Computed values

Within DD-RSH-CAM, Mg_Y in cubic pyrochlore Y2Ge2O7 (remark: further charges may be stable) is found to have an E(0/-) - E_VBM of 1.97 eV and an E_CBM - E(0/-) of 4.59 eV. triclinic C24H24CoN6O4 in P-1 was studied in r2SCAN+rVV10, where its magnetisation μ_0M equals 0.068 T. Within r2SCAN+rVV10, rhombohedral Ra2AsBr in R-3m is found to have an EFG tensor eigenvalue V_zz for Br of -2.10 ×10²¹ V/m², a quadrupole asymmetry parameter for bromine of 0.00, a Br quadrupolar coupling constant C_Q (absolute value) of 15.7 MHz and a highest pure quadrupole resonance frequency of bromine of 7.85 MHz. Within r²SCAN, monoclinic SnZn2Ni8 in C2/m is found to have a plasma energy ħω_p of 4.28 eV, an RMS Fermi velocity of 3.44 ×10⁵ m/s, a λ × ρ_0 of 11.5 ×10⁻¹⁶ Ω m², an ω_p,min of 4.12 eV, a largest principal plasma frequency of 4.42 eV and a product of resistivity and electron mean free path along the most favourable axis of 10.7 ×10⁻¹⁶ Ω m². Interstitial H in chalcopyrite ZnSnN2 in I-42d was studied in HSE06, where its E(+/0) - E_VBM equals 1.17 eV and its E_CBM - E(+/0) equals 0.00 eV. Within r2SCAN+rVV10, BaSe3 in Pc (at 300 K) is found to have a lattice thermal conductivity κ_L of 0.50 W/(m·K), a lattice thermal conductivity κ_pure of isotopically pure material of 0.51 W/(m·K), a lattice thermal conductivity at a crystallite size of 100 nm of 0.45 W/(m·K), a phononic thermal diffusivity of 0.40 mm²/s, an isochoric volumetric heat capacity of 1.27 MJ/(m³ K) and an anharmonic phonon line width in % of frequency (heat-capacity-weighted average) of 5.9. Experimentally, BaSe3 (P-421m) has a thermal conductivity of 1.07 W/(m K) (polycrystal, 295 K, total thermal conductivity of a semiconductor). Cu4SiGeTe6 in Cm was studied in LDA, where its N(E) within ~0.4 eV of E_F equals 0.234 states/eV per atom. orthorhombic AgNbO7Se2 in Cmcm was studied in r2SCAN + spin-orbit coupling (remark: The holes are so heavy that they may hop rather than move in bands, which the calculation assumes), where its intrinsic charge-carrier density (n_i, 900 K) equals 2.5e+16 per cm³. Within r²SCAN, tetragonal Ni9CoHf2 in P4/mmm is found to have a volume dependence of the magnetic moment, ∂ln m/∂ln V of 0.61 and a bulk modulus (K) of 201 GPa. the cubic TbHg(100)/rhombohedral CuAlO2(01-12) interface was studied in r2SCAN+rVV10 (remark: this method failed a lab check: work of separation), where its work of separation equals 2.01 J m-2. Within r²SCAN, orthorhombic Rh3Fe in Cmmm is found to have a plasma energy ħω_p of 6.02 eV, an RMS Fermi velocity of 4.38 ×10⁵ m/s, a λ × ρ_0 of 6.71 ×10⁻¹⁶ Ω m², an ω_p,min of 5.14 eV, a largest principal plasma frequency of 7.29 eV and a product of resistivity and electron mean free path along the most favourable axis of 4.94 ×10⁻¹⁶ Ω m². Within HSE06, S on O's site next to interstitial Cu in monoclinic HfO2 in P21/c (remark: the host may rearrange around S_O–Cu_i(+8); S_O–Cu_i(+8) may not be converged; a level of S_O–Cu_i may be missing) is found to have a μ_spin(q = +8) of 1 μB. Within r²SCAN, a random alloy of MgSi0.25Ge0.75N2 in Pna21 is found to have a mean atomic volume of 11.4 Å^3/atom. orthorhombic SnZnAu2 in Pmmn was studied in r²SCAN, where its wavelength at the reflectance minimum equals 630 nm and its dip reflectivity R_dip equals 61 %. Zn3Hg2S4Te in Imm2 was studied in optB88-vdW, where its N(E) within ~0.2 eV of E_F equals 0.031 states/eV per atom. Within r²SCAN, tetragonal Zn4ScSr3 in P4/mmm is found to have a real part of the dielectric function at 633 nm of -4.2 and a dielectric loss factor ε″ at 633 nm wavelength of 10. Within r²SCAN, tetragonal ZnLiKSe2 in I-4m2 is found to have an effective mass of electrons of 0.23 m_0. Within r2SCAN+U, RbIn2UBr6 in R3 is found to have a formation energy relative to the convex hull of 44 meV/atom and a mass per unit volume of 4.16 g/cm^3. orthorhombic BaSbO2I in Cmcm was studied in r2SCAN+rVV10, where its density of states effective mass for electrons equals 1.1 m_0, its CB effective density of states at 300 K equals 2.8e+19 per cm³, its splitting between the lowest and second-lowest conduction bands equals 0.54 eV, its effective mass of holes equals 2.6 m_0, its m_dh* equals 4.4 m_0 and its VB effective density of states at 300 K equals 2.3e+20 per cm³. monoclinic C13H13NO2 in P21 was studied in r2SCAN+rVV10, where its effective hole mass parallel to a equals 2.0 m_0 and its effective mass of holes in the b direction equals 5.1 m_0. orthorhombic NiYbSi2 in Cmcm was studied in r²SCAN, where its EFG tensor eigenvalue V_zz for Ni equals 0.65 ×10²¹ V/m², its quadrupole asymmetry parameter for nickel equals 0.07, its Ni quadrupolar coupling constant C_Q (absolute value) equals 2.56 MHz and its highest pure quadrupole resonance frequency of nickel equals 1.28 MHz. Within r²SCAN, orthorhombic InRu2Y6(101) in Immm (terminated by a half layer of In, with Ru beneath) is found to have a γ_surf of 1.12 J m-2. A small hole polaron in monoclinic ZnCdTe2 in Cm was studied in r2SCAN+rVV10 (remark: no self-trapped carrier was found), where its stabilisation energy of the self-trapped state equals 0.00 eV. Within r²SCAN, Mg2Sc6NO in Fm-3m (remark: doubtful: the average over energy may be far from the value at the Fermi level itself, and can even change the other way) is found to have a N(E) within ~0.2 eV of E_F of 0.438 states/eV per atom. Within r²SCAN, monoclinic MnCr3As4 in P2/m is found to have a mean atomic volume of 17.2 Å^3/atom. cubic RhNb6Sb in Pm-3 was studied in r²SCAN, where its total m_s (with SOC) equals 0.07 μB per formula unit. Within PBEsol, orthorhombic NiPtMoTa in Pmmm is found to have a lowest zone-centre optic mode frequency (negative when imaginary) of 125.1 cm⁻¹, an electron-phonon coupling strength λ of 0.359 and an electronic mean free path at T = 300 K of 7.640 nm. Within r²SCAN, hexagonal Al3LuC3 in P63/mmc is found to have a 5d-projected electron count per Lu site in the occupied bands of 2.0, a 4f-projected electron count per Lu site in the occupied bands of 14, an occupied Lu 4f band centre relative to the VBM of -4.07 eV, a 3p-projected electron count per Al site in the occupied bands of 1.5, a 2p-projected electron count per C site in the occupied bands of 3.8 and an occupied C 2p band centre relative to the VBM of -3.16 eV. Within r2SCAN+U, triclinic V2CoO6(010) (terminated by O (out of 3 O), with 2 O (out of 3 O) and V beneath) is found to have an average surface stress (f_xx + f_yy)/2 (positive in tension) of -0.4 N/m. Within r²SCAN, the (100) surface of Cu2Sc2O5 in Pna21 (ending in O over Cu, Sc and O) is found to have an unoccupied surface-state depth (E_c − E_ss) of 0.71 eV and an average surface stress (f_xx + f_yy)/2 (positive in tension) of 0.3 N/m. Within r2SCAN+rVV10, Pm-3m NiAl(110) on Fm-3m MgO(100) is found to have a shortest interatomic distance across the interface of 1.95 Å and an interface dipole potential step ΔV of 1.93 eV. Within r2SCAN+rVV10, monoclinic DyH6P3O6 in C2/m is found to have a CB effective mass m_n* within the layers of 1.2 m_0, a density of states effective mass for electrons of 2.0 m_0, a CB effective density of states at 300 K of 7.3e+19 per cm³, a splitting between the lowest and second-lowest conduction bands of 0.09 eV, an effective mass of holes of 4.5 m_0 and a m_h* (∥ layers) of 5.5 m_0.